{"formula": "TiN(001) on B-ended W2B(001) (CuAl2 structure)", "xc": "r2SCAN+rVV10", "work of separation (WoS) [J/m2]": 2.15, "adhesion energy Wad (capped at twice the metal's surface energy) [J/m2]": 2.15, "angle of contact [deg]": 78, "interfacial distance [Å]": 1.38}
{"formula": "Be₂Pa₃Si₄", "sg": "C2/m", "xc": "r2SCAN", "N(EF) including spin-orbit coupling [per eV per atom]": 0.86}
{"formula": "Sb₄Te₃", "sg": "R-3m", "case": "at 1.5 GPa", "xc": "r2SCAN+D3(BJ)", "wavenumber of the lowest-lying optical phonon at the Brillouin zone centre (negative if imaginary) [1/cm]": 36.34}
{"formula": "Ta₃NpK₂O₁₂", "sg": "R-3m", "xc": "r2SCAN", "density of states effective mass for electrons [m_e]": 39, "conduction-band effective DOS at 300 K [cm⁻³]": 6.1e+21, "energy separation to the next conduction band [eV]": 0.55, "effective hole mass [m_e]": 2.8, "valence-band density-of-states effective mass [m_e]": 5.2, "Nv at 300 K [cm⁻³]": 3e+20}
{"formula": "C₁₃H₁₉BO₃", "sg": "P-1", "xc": "r2SCAN+rVV10", "a-axis hole mass mh,a [m_e]": 2.4, "hole mass mh at 15° off the b-axis [m_e]": 18, "hole effective mass at 12° from the normal to the ab plane [m_e]": 41}
{"formula": "TbTaO4", "sg": "P2/c", "case": "at 300 K", "xc": "r2SCAN", "50% thermal conductivity accumulation frequency [1/cm]": 64, "90% thermal conductivity accumulation frequency [1/cm]": 265}
{"formula": "MgCaGeO₄ olivine", "xc": "r2SCAN", "mass-specific isochoric heat capacity at 298 K [kJ/(kg K)]": 0.649}
{"formula": "InYCs₂I₆", "sg": "Fm-3m", "xc": "r2SCAN+rVV10 shifted to the HSE06 gap", "refractive index in the long-wavelength limit": 2.02, "ε∞": 4.08, "refractive index at 589 nm": 2.14, "νd": 11, "direct absorption edge (α = 1 μm⁻¹) [eV]": 3.12, "calculated optical absorption onset relative to Eg [eV]": 0.19}
{"formula": "CI4", "sg": "I-42m", "case": "+0.8% uniaxial strain along [110]", "xc": "PET-MAD-S 1.6+D3(BJ) (machine-learned potential)", "volume [Å^3/atom]": 36.8}
{"formula": "sodium sulfocyanate", "sg": "Pnma", "case": "holes", "xc": "HSE06 + spin-orbit coupling", "peak thermoelectric power factor per relaxation time at 300 K [×10¹⁰ W/(m K² s)]": 12, "peak thermoelectric power factor per relaxation time at 600 K [×10¹⁰ W/(m K² s)]": 22, "peak thermoelectric power factor per relaxation time at 900 K [×10¹⁰ W/(m K² s)]": 33}
{"formula": "Ca2LaGe4", "sg": "Immm", "xc": "r2SCAN", "resistivity × MFP, worst axis [×10⁻¹⁶ Ω m²]": 30.5}
{"formula": "DyTlP₂Se₆", "sg": "P2₁", "xc": "r2SCAN+rVV10", "remark": "4f levels left out", "calculated smallest direct gap [eV]": 1.85, "calculated Eg (with SOC) [eV]": 1.63, "calculated lowest direct bandgap including spin-orbit interaction [eV]": 1.83, "experiment": "band gap = 2.03 eV (powder, diffuse reflectance)"}